DFT results

* PtSiS (Pca2_1), at p = 15 GPa: GGA-PBEsol volume 14.8 Å³ per atom
* MnFe5GeGa (Amm2), +1.5% uniaxial deformation along [010]: HSE (remark: doubtful) volume 13.6 Å³ per atom
* β-UO2(SO4) (P21/c): r²SCAN volume 15.5 Å³ per atom [measured: volume 15.08 Å³/atom (diffraction)]
* PbBa4P (P4/mmm): r²SCAN volume 43.7 Å³ per atom
* holmium diboride (P6/mmm): r2SCAN+D3 volume 11.7 Å³ per atom [measured: volume 11.85 Å³/atom (diffraction)]
* Ag3SCl (P2_1): r²SCAN volume 21.7 Å³ per atom
* Ca3SbN (P6_3/mmc): r²SCAN volume 24.1 Å³ per atom [measured: Ca3SbN (Pm-3m): volume 22.87 Å³/atom (diffraction)]
* KMg4Sb3 (R-3m), +1% biaxial strain in the (0001) plane: GGA-PBEsol volume 30.3 Å³ per atom